We ran r2SCAN meta-GGA on monoclinic Sc2CuZn2 (C2/m, #12) and found that its formation enthalpy is -0.29 eV atom⁻¹.

When tetragonal LiCu4Mg9BeGa5Te20 (I-4, #82) is calculated with HSE06 hybrid DFT, the calculated band-gap energy (incl. SOC) is 1.87 eV.

We ran r2SCAN meta-GGA on monoclinic Li2C2O4 (lithium oxalate) (P21/c, #14) and found that its elastic tensor component C44 is 14.9 GPa, its elastic tensor component C55 is 27.9 GPa, its elastic tensor component C66 is 33.7 GPa, its elastic tensor component C15 is 3.3 GPa, its elastic tensor component C25 is -0.1 GPa and its elastic tensor component C35 is 37.2 GPa.

When Sm3RuO7 (Amm2) is calculated with r2SCAN meta-GGA (remark: 4f levels left out), the energy above the ground-state hull is 0.0 meV atom⁻¹, the density ρ is 7.43 g/cm³ and the net moment of the non-4f electrons is 0.00 μB per formula unit.

We ran r²SCAN+rVV10 on Sb-121 Moessbauer spectrometry of trigonal La3Sb2Te (P-3m1, #164) and found that its Sb Mössbauer shift δ (w.r.t. InSb) is 1.14 mm/s, its Sb quadrupole coupling constant is -0.63 mm/s, its electric field gradient Vzz at Sb is 1.43 ×10²¹ V/m² and its η of the EFG at Sb is 0.00.

When Mg4N2S (Cmcm) is calculated with r2SCAN meta-GGA, the electric field gradient Vzz at N is -1.22 ×10²¹ V/m², the η of the EFG at N is 0.68, the size of the N NMR quadrupolar coupling CQ is 0.603 MHz, the highest pure quadrupole resonance frequency of nitrogen is 0.555 MHz, the electric field gradient Vzz at S is -3.50 ×10²¹ V/m² and the η of the EFG at S is 0.05.

When monoclinic Li3PmTb2S6 (C2/m, #12) is calculated with r2SCAN meta-GGA, the formation enthalpy is -2.10 eV atom⁻¹.

When monoclinic La2Cu7Zn2Al (P2/m, #10) is calculated with r2SCAN meta-GGA, the real part of the dielectric function at 633 nm is -10 and the Im(ε) at 633 nm is 9.4.

When orthorhombic SrLaCuTe2Se (Cmcm, #63) is calculated with r²SCAN+rVV10 shifted to the HSE06 gap, the calculated absorption threshold measured from the band-gap energy is 0.61 eV, the absorption threshold for vertical transitions at α = 10 μm⁻¹ is 2.89 eV, the direct-transition absorption coefficient α(589 nm) is 2.2 per μm and the maximum theoretical PV efficiency for a 0.5-micrometer-thick absorber (direct absorption only) is 15.2 %.

When the (010) monoclinic CdSnZnO3 surface (P21/m, #11) (film thickness 4.4 Å) is calculated with HSE06 hybrid DFT, the calculated band-gap energy is 2.49 eV.

We ran HSE06 hybrid DFT on rhombohedral Bi4SSeTe4 (R3m, #160) (+2% strain applied along the [11-20] axis) and found that its calculated band-gap energy is 0.44 eV.

We ran r²SCAN with HSE06 band edges on interstitial H in BeZnGe2As4 (I-42m) (in the growth that favours it most) and found that its midgap formation energy is 1.56 eV.

We ran revPBE+D3 on orthorhombic CsTmCdTe3 (Cmcm, #63) and found that its a is 4.399 Å, its lattice constant b is 16.737 Å and its cell length c is 11.581 Å. In experiments on it, a = 4.457, b = 16.824, c = 11.696 Å (293 K, diffraction, on the paper's own axes).

When KSrVO4 (P212121) is calculated with r2SCAN meta-GGA, the elastic tensor component C44 is 34.5 GPa, the elastic tensor component C55 is 32.5 GPa and the elastic tensor component C66 is 31.3 GPa.

When rhombohedral In2SiS (R-3m, #166) is calculated with HSE03, the atomic volume is 21.8 Å3/atom.

When tetragonal HfZrPtAu (P4mm, #99) is calculated with PET-OMat-S (machine-learned potential), the C44 is 72.40 GPa, the HfZrAu2–HfZrPt2 mixing energy (P4mm endmembers as reference) is 29.64 meV atom⁻¹, the VRH Poisson's ratio is 0.301, the longitudinal wave velocity of the polycrystalline aggregate is 3.854 km s⁻¹, the polycrystalline transverse sound velocity is 2.056 km s⁻¹ and the elastic Debye temperature θD is 254.8 K.

We ran r2SCAN meta-GGA on monoclinic AlNbO4 (aluminium niobate) (P2/c, #13) (600 K) and found that its κL,a is 5.5 W/m-K, its lattice thermal conductivity κl in the b direction is 3.5 W/m-K and its κL,c is 6.0 W/m-K.

When cubic Fe4SiGe3 (Im-3m, #229) is calculated with GGA-PBEsol (remark: doubtful), the average DOS within approximately ±0.2 eV of the Fermi level is 0.398 states/eV per atom.

When rhombohedral NpNi2 (R-3m, #166) (+1.5% strain applied along the [0001] axis) is calculated with GGA-PBEsol, the a is 4.848 Å, the cell length c is 12.31 Å, the density ρ is 14.10 g/cm³, the mean nearest-neighbour distance is 2.569 Å, the shortest Ni–neighbor distance in the first coordination shell is 2.424 Å and the maximum first-shell bond length around nickel is 2.483 Å.

When the (103) surface of HoTiFe8Co3 (Imm2) is calculated with r2SCAN meta-GGA, the surface energy γ is 2.29 J m⁻².

We ran r²SCAN+rVV10 on monoclinic K2TbDyS4 (P2/m, #10) and found that its formation enthalpy is -2.20 eV atom⁻¹.

When monoclinic Zr2NiAs (P21/m, #11) is calculated with r2SCAN meta-GGA, the superconducting gap parameter Δ is 0.017 meV, the London penetration length is 78 nm, the coherence length is 3000 nm, the renormalized Sommerfeld coefficient γ0(1 + λep) is 7.4 mJ/(K² mol of formula units), the electronic density of states N(EF) for both spin directions is 0.58 per eV per atom and the plasma frequency is 2.9 eV.

We ran r²SCAN+rVV10 and r²SCAN on rhombohedral Cu3TaTe3S (R3m, #160) and found that its αe is 0.103, its polaron binding energy for electrons is 2.7 meV, its electron effective mass including polaronic renormalisation is 1.0 mₑ, its valence-band Fröhlich constant is 0.063, its h⁺ polaron binding energy is 1.7 meV and its polaronic hole mass is 0.39 mₑ.

When tetragonal Mn2Fe (I4/mmm, #139) is calculated with r2SCAN meta-GGA, the reflectance at 450 nm is 54 %, the reflectance at 550 nm is 58 %, the reflectance at 633 nm is 59 % and the reflectance at 650 nm is 59 %.